Computed values

Calculations on NaTaSeS (P63mc) with DFT (r2SCAN) yield a hole mass (in the ab plane) of 0.83 m_e and a hole mass (along c) of 0.47 m_e.
With BEEF-vdW, we obtain for Ti$_{2}$Nb$_{2}$SeS (Imma, No. 74) (+1.12% shear deformation between [010] and [001]) a density of states within about 0.4 eV of the Fermi level of 0.668 states/eV per atom, an energy relative to the unstrained cell of 0.150 meV/atom and a shear stress of 0.215 GPa.
Calculations on Hf$_{4}$MnRu$_{3}$ intermetallic (Pmmm, No. 47) with DFT (r2SCAN) yield a nearest neighbours (Hf–Mn) of 2.73 Å and a nearest neighbours (Hf–Ru) of 2.78 Å.
Calculations on CoV$_{3}$Sb$_{2}$(PO$_{4}$)$_{6}$ (P1, No. 1) with hybrid DFT (HSE06) yield a sizes of the largest moments within atomic spheres (Co) of 2.57 μB and a sizes of the largest moments within atomic spheres (V) of 1.54 μB.
With DFT (r2SCAN), we obtain for Ag$_{2}$BeGeSe$_{4}$ (I-4, No. 82) an energy above hull of 8 meV/atom, a cohesive energy of 3.36 eV/atom and a density of 5.53 g/cm³.
Calculations on chlorine substituting for oxygen in tungsten oxide WO$_{3}$ (P-42$_{1}$m, No. 113) (lattice site 4e (0.24, 0.74, 0.51), growth environment where the defect forms most readily) with r2SCAN with HSE06 band edges (remark: further charges may be stable; The perfect crystal gains by a distortion that a defect or a carrier set off in another calculation, so it is probably unstable at 0 K, and these numbers are for the undistorted form) yield a formation energy with Fermi level at valence band top (charge +1) of -1.48 eV.
Calculations on the strontium palladium germanide SrPd$_{2}$Ge$_{2}$ (I4/mmm, No. 139) with DFT (r2SCAN) yield a formation energy of -0.7 eV/atom.
Calculations on Ca$_{4}$GeAs (P4/mmm, No. 123) with DFT (r2SCAN) yield an electrons per atom (filled shells, As 4p) of 5.0 and a band centre from the Fermi level (filled shells, As 4p) of -3.16 eV.
Calculations on Ag$_{7}$Cu$_{2}$In$_{3}$ intermetallic (Pm, No. 6) with hybrid DFT (HSE06) yield a density of states within about 0.4 eV of the Fermi level of 0.248 states/eV per atom.
With r2SCAN+rVV10, we obtain for HgBe3O4 (P-62c) a net magnetic moment of 0.0 μB/atom.
Calculations on the rubidium iron fluoride RbFeF$_{4}$ (Pbcm, No. 57) with r2SCAN+U and HSE06 yield a highest polar longitudinal frequency of 652 cm-1.
Calculations on CsLiPm2S4 (Cmcm) with r2SCAN+rVV10 (remark: 4f levels left out) yield an energy above hull of 0.0 meV/atom and a density of 4.44 g/cm³.
With DFT (r2SCAN), we obtain for the lanthanum platinum silicide LaPt$_{5}$Si$_{3}$ (Cmcm, No. 63) a permittivity at 633 nm (ε1) of 3.4 and a permittivity at 633 nm (ε2) of 18.
With r2SCAN+rVV10, we obtain for BaSb2O4 (C2/m) an electrons per atom (filled shells, O 2p) of 5.1 and a band centre from the valence band top (filled shells, O 2p) of -2.39 eV.
With DFT (r2SCAN), we obtain for Ta$_{6}$MnSn$_{2}$ intermetallic (P-62m, No. 189) a resistivity times mean free path along worst axis of 31.5 ×10⁻¹⁶ Ω m² and a spin polarisation of current of 28 %.
Experiment gives unstrained HgSe (F-43m) a volume of 28.07 Å³/atom (diffraction). Calculations on the mercury selenide HgSe (Pnma, No. 62) (under biaxial strain of -0.75% in the (100) plane) with DFT (LDA) yield a volume of 25 Å³/atom.
With hybrid DFT (HSE06), we obtain for interstitial N in Ge2ON2 (Cmc21) (remark: further charges may be stable) a transition level above valence band (+3/+1) of 1.04 eV, a transition level below conduction band (+3/+1) of 3.39 eV, a transition level above valence band (+1/0) of 1.09 eV, a transition level below conduction band (+1/0) of 3.34 eV, a transition level above valence band (0/-1) of 4.04 eV and a transition level below conduction band (0/-1) of 0.39 eV.
Calculations on the terbium cadmium germanide Tb$_{2}$CdGe$_{2}$ (P4/mbm, No. 127) with DFT (r2SCAN) yield a plasma frequency of 2.89 eV, a rms Fermi velocity of 4.95 ×10⁵ m/s, a resistivity times mean free path of 30.7 ×10⁻¹⁶ Ω m², a lowest plasma frequency of 2.60 eV, a highest plasma frequency of 3.41 eV and a resistivity times mean free path along best axis of 20.6 ×10⁻¹⁶ Ω m².
Calculations on gold-197 Mössbauer spectra of scandium gold carbide Sc$_{3}$AuC (Pm-3m, No. 221) with DFT (r2SCAN) yield a quadrupole splitting (Au) of 0.00 mm/s.
With r2SCAN+rVV10, against HSE06's band edges, we obtain for Ge on As's site in As2O3 (P21) a defect's deepest level, from the nearer band edge of 1.54 eV, a defect's donor level, below the conduction-band bottom of 3.06 eV and a dopant acceptor level above the valence-band top of 1.54 eV.
Calculations on La2Ru2Zn2C (C2/m) with DFT (r2SCAN) yield an elastic constant (C44) of 57.6 GPa, an elastic constant (C55) of 28.3 GPa, an elastic constant (C66) of 29.8 GPa, an elastic constant (C15) of 13.7 GPa, an elastic constant (C25) of 6.1 GPa and an elastic constant (C35) of -11.6 GPa.
With DFT (r2SCAN), we obtain for chalcopyrite BeSnP$_{2}$ (temperature: 300, carriers: electrons, doping: 19) a ratio of the best axis's peak power factor with electrons at 300 K by AMSET to the worst axis's at that doping of 9.0, a peak figure of merit with electrons at 300 K for an assumed lattice of 0.64, an electrons' deformation potential of 1.8 eV, an electronic permittivity, as AMSET was given it of 9.8 and a static permittivity, as AMSET was given it of 11.8.
With DFT-PBEsol, we obtain for the gadolinium aluminum silicide GdAl$_{2}$Si$_{2}$ (P-3m1, No. 164) a density of states within about 0.4 eV of the Fermi level of 0.684 states/eV per atom, a spin polarisation near the Fermi level of -53.59 % and a largest spin moment on one atom of 6.962 μB.
Calculations on the zinc manganese aluminum selenide ZnMnAl$_{4}$Se$_{8}$ (P-4, No. 81) with r2SCAN+rVV10 yield a free path beyond which half of the heat is carried at 300 K by the Boltzmann equation in r2SCAN of 104.2 nm and a share of the heat-carrying phonons' scattering that is by four-phonon collisions at 300 K by the Boltzmann equation in r2SCAN of 8.0 %.